{"formula": "ZrCu₇In₅", "sg": "No. 44", "xc": "r2SCAN", "abs. cross section per particle volume (small sphere in water, 400–700 nm) [μm²/μm³]": 13, "abs. cross section per particle volume (small sphere in water, 700–1350 nm) [μm²/μm³]": 4.6}
{"formula": "BaSc₂S₄", "sg": "No. 62", "xc": "r2SCAN", "hydrostatic pressure coefficient of the energy gap [meV/GPa]": -31.3, "calculated band-gap deformation potential dE_g/d ln V [eV]": 2.26, "calculated a_V (lowest direct gap) [eV]": 2.26, "modulus of hydrostatic compression [GPa]": 72.2}
{"formula": "HoCd₄", "sg": "No. 74", "xc": "r2SCAN", "D_calc [g/cm^3]": 8.91, "formation energy ΔE_cp relative to the most competing phases [meV atom⁻¹]": 22, "N(E_F) [per eV per atom]": 0.55}
{"formula": "Sr₂Ca₃P₄", "sg": "No. 14", "xc": "r2SCAN", "E above hull [meV atom⁻¹]": 0.0, "cohesive energy per atom [eV/atom]": 3.92, "D_calc [g/cm^3]": 3.10}
{"formula": "AuSbTe", "sg": "C2/c", "xc": "PET-OMat-S (machine-learned potential)", "cell volume per atom [Å³/atom]": 27.5}
{"formula": "AgInTe₂ (silver indium telluride)", "sg": "No. 121", "case": "under biaxial strain of +0.5% in the (110) plane", "experimental value": "unstrained AgInTe2 (I-42d): electronic permittivity 6.48 (300 K, E perpendicular to [111]); unstrained AgInTe2 (chalcopyrite, I-42d): refractive index 3.4", "xc": "r2SCAN", "lowest zone-center optical phonon frequency (negative if imaginary) [cm^-1]": 33.81, "mean clamped-ion dielectric constant": 7.595, "zero-frequency electronic refractive index (directional average)": 2.756}
{"formula": "CaHfIr2Al", "sg": "I-4m2", "xc": "r2SCAN", "ε′(633 nm)": 2.2, "imaginary dielectric function ε_2(633 nm)": 17}
{"formula": "RhPt₂Sn", "sg": "No. 123", "case": "[110] axis strained uniaxially by +1.2%", "xc": "r2SCAN", "cell volume per atom [Å³/atom]": 15.9}
{"formula": "Pm-3m HfIr3(110) on Fd-3m La2Hf2O7(110)", "xc": "r²SCAN+rVV10", "remark": "this method failed a lab check: work of separation", "work of separation per unit area [J/m²]": 1.52}
{"formula": "Ag₃ZnAl₄", "sg": "No. 71", "xc": "r2SCAN", "mean atoms-in-molecules (AIM) basin volume for Ag [Å³]": 23.3, "mean atoms-in-molecules (AIM) basin volume for Zn [Å³]": 15.8, "mean atoms-in-molecules (AIM) basin volume for Al [Å³]": 12.9}
{"formula": "SnSSe", "sg": "No. 186", "experimental value": "SnSSe (alloy, P-3m1): band gap 1.59 eV (nanostructure, diffuse reflectance)", "xc": "DD-RSH-CAM", "calculated band gap [eV]": 1.56}
{"formula": "SrMg2InSn", "sg": "I4mm", "case": "+3.6% shear strain between [110] and [001]", "xc": "HISS+SOC", "electronic DOS in a window of about ±0.2 eV centered on the Fermi energy [states/eV per atom]": 0.206, "E_strain [meV atom⁻¹]": 4.074, "shear stress [GPa]": 1.289}